Crystal & Space group & System & experiment & Theory & Remark & Result \\
\hline
CrZr2Se4 & C2/m & - & - & r²SCAN & - & plasma frequency 2.30 eV; √⟨v_F²⟩ 3.60 ×10⁵ m/s; ρ0λ product 36.6 ×10⁻¹⁶ Ω m²; lowest free-carrier plasma energy 1.33 eV; largest principal plasma frequency 2.78 eV; electrical resistivity times electron mean free path (ρ·λ) for transport along the best axis 27.6 ×10⁻¹⁶ Ω m² \\
InDyO3 & Ia-3 & random alloy & - & r²SCAN & - & energy of mixing 34.5 meV/atom; solid-solution interaction parameter W 0.345 eV per shared site; D_calc 7.71 g/cm³; (V − V_Vegard)/V_Vegard 0.3 % \\
Cs3BaCd2Cl9 & P-3m1 & - & - & HSE & - & calculated minimum direct band gap 4.63 eV; calculated band-gap energy (incl. SOC) 4.61 eV \\
La3Mg7Al4 & C2/m & - & - & r²SCAN & - & elastic stiffness constant C46 -3.8 GPa \\
Li2TlPSe4 & I-42m & - & - & r2SCAN+rVV10 & - & shear modulus of elasticity 13.8 GPa; elastic modulus 35.9 GPa; transverse contraction ratio 0.30; D_calc 4.85 g/cm³; modulus of hydrostatic compression 28.6 GPa; universal elastic anisotropy index 0.48 \\
La-Rh-In compound La4RhIn3 & P4/mmm & - & - & r²SCAN & - & hyperbolic bandwidth 0.00 eV; ⟨ε2^inter⟩ (800–2500 nm) 37 \\
Rb5KO2Te & P4/mmm & - & - & GGA-PBEsol & - & incompressibility 17 GPa \\
CaMoO4 (calcium molybdate) & P4/nbm & - & - & GGA-PBEsol & doubtful & harmonic mean of the directional hole effective masses 1.930 mₑ \\
sodium barium uranium sulfide Na3Ba2US6 & C2/m & - & - & r2SCAN+rVV10 & - & distance to the convex hull 34 meV/atom; atomisation energy per atom 4.54 eV per atom; D_calc 4.05 g/cm³; energy of formation including the spin-orbit interaction -1.853 eV per atom \\
NiV2O6 (nickel metavanadate) & Amm2 & (010) surface plane, 8.0 Å slab & - & r²SCAN & - & surface electron affinity (EA) 6.81 eV \\
strontium silver oxide SrAgO2 & P4/mmm & -0.8% strain applied along the [001] axis & - & r²SCAN & without LO-TO splitting & highest optical phonon frequency at Γ 559 cm⁻¹ \\
Sc-Zn compound ScZn2 & P63/mmc & - & - & r²SCAN & - & one-dimensional rms displacement of Sc atoms at 0 K 0.049 angstrom; one-dimensional rms displacement of Zn atoms at 0 K 0.045 angstrom \\
CdZn3Se3Te & R3m & - & - & HSE & - & volume 26.0 Å^3/atom \\
titanium cobalt boride Ti3Co20B6 & Fm-3m & - & - & r²SCAN & - & average QTAIM charge of Ti 1.48 e; average QTAIM charge of Co -0.06 e; average QTAIM charge of B -0.54 e \\
SiO2(100) (P41212) deposited on cubic InAs(110) & - & - & - & r2SCAN+rVV10 with HSE06 band edges & - & barrier height for holes going from the film to the substrate -3.40 eV; barrier height for electrons going from the substrate to the film 3.86 eV \\
PdSe & P42/mmc & - & - & r²SCAN & - & intensity reflection coefficient at 450 nm 41 %; intensity reflection coefficient at 550 nm 47 %; intensity reflection coefficient at 633 nm 51 %; intensity reflection coefficient at 650 nm 51 % \\
ζ-CoZn13 & - & - & - & r²SCAN & - & ε′(633 nm) -2.5; absorptive part ε2 of the complex permittivity for 633 nm light 45 \\
SrCr2P2 & I4/mmm & - & - & r²SCAN & - & partial DOS of Sr 4d states at EF per eV and Sr atom 0.12; partial DOS of Cr 3d states at EF per eV and Cr atom 0.76; partial DOS of P 3p states at EF per eV and P atom 0.24 \\
V4Fe3Ru & P4/mmm & 99Ru Mössbauer spectrum & - & r²SCAN & - & chemical isomer shift of Ru relative to ruthenium metal 0.35 mm/s; quadrupolar coupling constant at the Ru nucleus 0.06 mm/s; principal component of the electric field gradient at the ruthenium site 0.78 ×10²¹ V/m²; ruthenium electric field gradient (EFG) asymmetry parameter 0.00 \\
GaPSe3S & P1 & 600 K & - & r2SCAN+rVV10 & - & phonon thermal conductivity in the a direction inside one 100 nm grain 1.3 W m⁻¹ K⁻¹; b-axis κph within one 100 nm crystallite 1.3 W m⁻¹ K⁻¹; lattice thermal conductivity along the c axis within a single 100 nm grain 1.6 W m⁻¹ K⁻¹ \\
Mg4HgO5 & C2/m & - & - & SevenNet-0 (machine-learned potential) & - & Hill shear modulus 48.30 GPa; polycrystalline Young's modulus (Hill) 129.9 GPa; Poisson's ratio νH in the Hill approximation 0.345; longitudinal sound velocity vl (polycrystalline) 5.939 km s⁻¹; vt (polycrystal) 2.887 km s⁻¹; θD^el 436.6 K \\
Ti-Fe-Rh compound TiFe3Rh4 & P4/mmm & - & - & r²SCAN & - & D_calc 9.52 g/cm³ \\
Mn4GeP & Pnma & (100) surface plane & - & r²SCAN & - & WF 3.82 eV \\
V-Mo-Ru compound V4MoRu & P4/mmm & ruthenium-99 Mössbauer spectra & - & r²SCAN & - & chemical isomer shift of Ru relative to ruthenium metal 0.12 mm/s; quadrupolar coupling constant at the Ru nucleus -0.32 mm/s; principal component of the electric field gradient at the ruthenium site -4.14 ×10²¹ V/m²; ruthenium electric field gradient (EFG) asymmetry parameter 0.00 \\
ScAu6Zn8 & R-3 & - & - & r²SCAN & - & CIE 1976 lightness 82; a* (CIELAB colour) -1; CIELAB yellow-blue coordinate b* -3; CIELAB chroma 4 \\
UB4 (uranium tetraboride) & P4/mbm & - & shear modulus = 191.6 GPa (polycrystal, resonant ultrasound), Young's modulus = 441.3 GPa (293 K), Poisson's ratio = 0.15 (polycrystal, resonant ultrasound spectroscopy), density = 9.32 g/cm³ (D1e, directly measured), bulk modulus = 194.2 GPa (polycrystal, resonant ultrasound) & r²SCAN & - & shear modulus of elasticity 189 GPa; elastic modulus 423 GPa; transverse contraction ratio 0.12; D_calc 9.25 g/cm³; modulus of hydrostatic compression 184 GPa; universal elastic anisotropy index 0.08 \\
Y7Pd2S2 & - & (010) film, about 15 Å thick (on the ordered crystal's own axes), with Bi for the outermost Y & - & r²SCAN & - & mean density of states in a window of roughly ±0.2 eV centred on EF 0.931 states/eV per atom \\
4H-niobium diselenide & - & P replacing Se (site 1 of 4), 1 out of 24 & - & PBEsol+DMFT & - & largest lasting magnetic moment of any d shell in the paramagnetic regime 0.277 μB; largest instantaneous d-shell magnetic moment 1.715 μB \\
yttrium silver telluride Y2Ag2Te & P-6m2 & - & - & LDA & - & calculated E_gap 0.00 eV \\
Mg-Zr-Bi compound MgZrBi & P4/nmm & - & - & PET-OMat-S (machine-learned potential) & without LO-TO splitting & highest optical phonon frequency at Γ 218 cm⁻¹ \\
cesium cadmium phosphide CsCd4P3 & P4/mmm & - & - & r2SCAN+rVV10 & - & isochoric specific heat capacity (298 K) 0.282 kJ/(kg K) \\
palladium rhodium telluride Pd3RhTe6 & R3 & - & - & r²SCAN & - & mean Bader atomic volume of palladium 18.6 Å³; mean Bader atomic volume of rhodium 18.2 Å³; mean Bader atomic volume of tellurium 28.5 Å³ \\